First-principles data

pyrochlore Y2Ti2O7 in Fd-3m
functional: PBE+D3
elastic stiffness coefficient c33: 343 GPa
elastic stiffness coefficient c44: 98.4 GPa
elastic stiffness coefficient c66: 98.4 GPa
measured: C44 97.2 GPa (at room temperature, by resonant ultrasound spectroscopy, on a single crystal)

CuMnAsO6 in P-31c, trigonal
functional: r2SCAN+U
total magnetic moment per atom: 0.11 Bohr magnetons per atom

MgTe in R3m, holes
functional: HSE06 with spin–orbit coupling
thermoelectric power (TEP) at 300 K with doping of 1e+18 per cubic centimetre: 546 μV K⁻¹
thermoelectric power (TEP) at 300 K with doping of 1e+19 per cubic centimetre: 349 μV K⁻¹
thermoelectric power (TEP) at 300 K with doping of 1e+20 per cubic centimetre: 164 μV K⁻¹
thermoelectric power (TEP) at 300 K with doping of 1e+21 per cubic centimetre: 42 μV K⁻¹

NaSm3GeS7 in P63, hexagonal
functional: DFT-r2SCAN
remark: 4f levels left out
distance to the convex hull: 18 meV per atom
density: 4.94 g/cc
measured: density 5.162 g/cm³ (hexagonal, single crystal, 100 K, calculated from X-ray cell)

LaAg5F8 in I-4m2
functional: DFT-HSE06
computed band gap: 2.67 eV

Y2PtIn3 in Pmm2, orthorhombic
functional: DFT-r2SCAN
Fermi-level DOS projected onto Y 4d orbitals (per eV per Y atom): 0.78
Fermi-level DOS projected onto Pt 5d orbitals (per eV per Pt atom): 0.24
Fermi-level DOS projected onto In 5s orbitals (per eV per In atom): 0.034
Fermi-level DOS projected onto In 5p orbitals (per eV per In atom): 0.29

Tl5I4Br in Immm
functional: r2SCAN shifted to the HSE06 gap with spin–orbit coupling
n∞: 2.44
optical permittivity ε_opt: 5.97
real refractive index (589 nm): 2.75
birefringence in the long-wavelength limit: 0.004
589 nm birefringence: 0.009
photon energy at which the direct absorption coefficient reaches 1 μm⁻¹: 2.25 eV

CaScBi in P4/nmm
functional: r2SCAN+rVV10
mean atomic volume: 28.4 Å^3/atom

Fe5O(PO4)3 in P21/m, monoclinic
functional: r2SCAN+U shifted to the HSE06 gap
n∞: 1.81
optical permittivity ε_opt: 3.26
real refractive index (589 nm): 1.85
birefringence in the long-wavelength limit: 0.067
589 nm birefringence: 0.106
photon energy at which the direct absorption coefficient reaches 1 μm⁻¹: 1.82 eV

2H-CuCrO2
functional: r2SCAN+U
n(Cu 3d) per atom summed over filled states: 9.6
copper 3d band centre (filled states only, valence band top at zero): -1.60 eV
n(Cr 3d) per atom summed over filled states: 4.1
chromium 3d band centre (filled states only, valence band top at zero): -3.01 eV
n(O 2p) per atom summed over filled states: 5.1
oxygen 2p band centre (filled states only, valence band top at zero): -4.90 eV

skippenite (Bi2Se2Te)
functional: DFT (LDA)
onset of the high-absorption region (α ≥ 10/μm): 1.203 eV
reflectance at 589 nm: 62.56 %
real refractive index (589 nm): 5.434
extinction coefficient k at 589 nm: 4.082
real refractive index (193 nm): 1.035
extinction coefficient k at 193 nm: 1.206

a-Zr0.9La0.1O1.95
functional: r2SCAN+rVV10
remark: a learned potential made the glass
mean Born charge of La: 4.37 e
mean Born charge of O: -2.61 e
mean Born charge of Zr: 5.17 e

A15 Zr3Au
functional: r2SCAN+rVV10
formation energy: -0.38 eV per atom

Li3Cd2SiAs in P-4m2
functional: DFT-r2SCAN
total magnetic moment per atom: 0.00 Bohr magnetons per atom

Sr2GaSbP in P21/m, monoclinic
functional: r2SCAN+rVV10
real part of the dielectric function at 633 nm: 6.3
imaginary relative permittivity (2nk) at 633 nm: 7.4

c-HfO2 (211) surface, O (out of HfO2) termination above HfO (out of HfO2) and HfO2, from the bulk band edges
functional: DFT-r2SCAN
surface IP: 7.60 eV